Computed values

Task: estimate the r2SCAN+rVV10 result for manganese phosphorus triselenide (MnPSe₃) (C2/m).
Answer: bulk modulus 29 GPa
When MnPSe3 (R-3) is measured, the bulk modulus is 35 GPa (powder, high-pressure XRD equation of state).

Q: What does r2SCAN+rVV10 give for strontium hexafluorophosphate (Sr(PF₆)₂) (P4̄m2)?
A: The bulk modulus is 18 GPa.

Task: estimate the r2SCAN+U result for Ca₃MgFe₂(CO₃)₆ (P1̄).
Answer: bulk modulus 100 GPa

Task: estimate the PET-MAD-S 1.6 (machine-learned potential) result for Ca₂MgGa₃ (R3̄m).
Answer: bulk modulus 44 GPa

Q: What does r²SCAN give for Na₂Cu₅Si₄O₁₄ (P1̄)?
A: The bulk modulus is 62 GPa.

Q: What does r²SCAN give for ZrPd₇Ge₂ (I4/mmm)?
A: The bulk modulus is 166 GPa.

Task: estimate the r²SCAN result for antiperovskite Sr₃NSb.
Answer: bulk modulus 50 GPa

Q: What does SevenNet-l3i5 (machine-learned potential) give for magnesium telluride (MgTe) (I4/m)?
A: The bulk modulus is 32 GPa.